DFT (r2SCAN) predicts that AsBO3 [R3, No. 146] has a mass per unit volume of 1.59 g/cm^3.
DFT (r2SCAN) predicts that AlC2Ti [R-3m, No. 166] has an average DOS within approximately ±0.2 eV of the Fermi level of 0.425 states/eV per atom, a mean Fermi speed of 4.860 10⁵ m/s, a Drude plasma energy ħω_p averaged over directions of 5.748 eV, an intraband plasma frequency ω_p (E ∥ ab) of 6.253 eV, an ω_p ∥ c of 4.572 eV and a directionally averaged resistivity–mean free path product of 8.680 10⁻¹⁶ Ω m².
DFT (r2SCAN) gives F6LiTa [R-3, No. 148] a volume per atom of 13.2 A^3/atom.
DFT (r2SCAN) predicts that Mo2P3 [Cmc2_1, No. 36] has a mass per unit volume of 6.42 g/cm^3, a decomposition energy (negative if stable) of 86 meV per atom, a cohesive energy E_c of 4.82 eV/atom and a N(E_F) of 0.26 per eV per atom.
PET-OMAD-S (machine-learned potential) gives spinel ZnIn2O4 [Fd-3m] a volume per atom of 12.7 A^3/atom.
PET-OMAD-S (machine-learned potential) predicts that Ba2ZnMoO6 [Fm-3m] has a volume per atom of 13.2 A^3/atom.
hybrid DFT (HSE06) gives γ-O2Te a theoretical E_gap of 4.25 eV. Measurements on O2Te (amorphous) find an optical gap of 3.79 eV (UV optical absorption).
PET-OMat-S (machine-learned potential) gives ReTaW2 [F-43m, No. 216] a lowest zone-center optical phonon frequency (negative if imaginary) of 155.4 cm^-1.
r2SCAN+rVV10 gives ZnAlSbSe [Pmn21] a volume per atom of 25.7 A^3/atom.
GW (G0W0@PBE) predicts that BeS2Zn [P3m1, No. 156] ([0001] axis strained by +3%, remaining dimensions unchanged) has a theoretical minimum vertical band gap of 4.245 eV.
DFT (r2SCAN) predicts that Na2O2Pt [Immm, No. 71] has a theoretical E_gap of 1.98 eV.
r2SCAN+U gives CdNiO6Te [R3, No. 146] a theoretical E_g (direct) of 2.12 eV.
G0W0 with the Bethe-Salpeter equation (from r2SCAN) gives O10P2TiW [P4/n, No. 85] a lowest direct excitonic transition energy from G₀W₀ and the Bethe–Salpeter equation of 3.82 eV and a theoretical binding energy of the exciton associated with the optical gap of 1.17 eV.
r2SCAN, for the best-conducting or the mean polarisation predicts that HfO35Ta15 [Pm, No. 6] (remark: above a zero of ε1 at 0.71 eV that is too damped to count) has a ħω_p of the lowest plasmon (most conductive polarisation or polarisation average) of 7.32 eV.
DFT-PBE predicts that Sc3TiVSi3 [P-31m] has a mass per unit volume of 3.88 g/cm^3, a decomposition energy (negative if stable) of 30 meV per atom, a cohesive energy E_c of 5.31 eV/atom and a N(E_F) of 0.66 per eV per atom.
DFT-PBE gives TiF2 [Fm-3m] a volume per atom of 11.7 A^3/atom. Experimentally, it has a volume of 11.42 Å³/atom (diffraction).